compound & symmetry & system & method & remark & computed band gap [eV] & experimental value \\
\hline
orthorhombic Na2CuAs & Cmcm, orthorhombic & - & DFT-HSE06 & - & 1.28 & - \\
MgGa2S4 & I-4 & - & DFT-HSE06 & - & 3.91 & - \\
ferroelectric LiNbO3 & R3c, rhombohedral & - & DFT-HSE06 & - & 5.03 & band gap 4.2 eV (trigonal, single crystal) \\
cubic vacancy-ordered double perovskite Rb2SnI6 & - & - & DFT-PBE & doubtful: the gap is so narrow that the bands may be crossed or inverted & 0.14 & - \\
L12 ScAl3 & Pm-3m & +0.8% biaxial strain in the (111) plane & DFT-PBEsol & - & 0.00 & - \\
rhombohedral CrTiCN & R3m, rhombohedral & - & SCAN & - & 0.00 & - \\
tetragonal CsO2 & I4/mmm, tetragonal & - & r2SCAN+SOC & - & 0.00 & - \\
vacancy-ordered double perovskite Rb2SnCl6 & Fm-3m, cubic & - & DFT-PBE & - & 2.57 & optical gap 4.42 eV (powder, diffuse reflectance) \\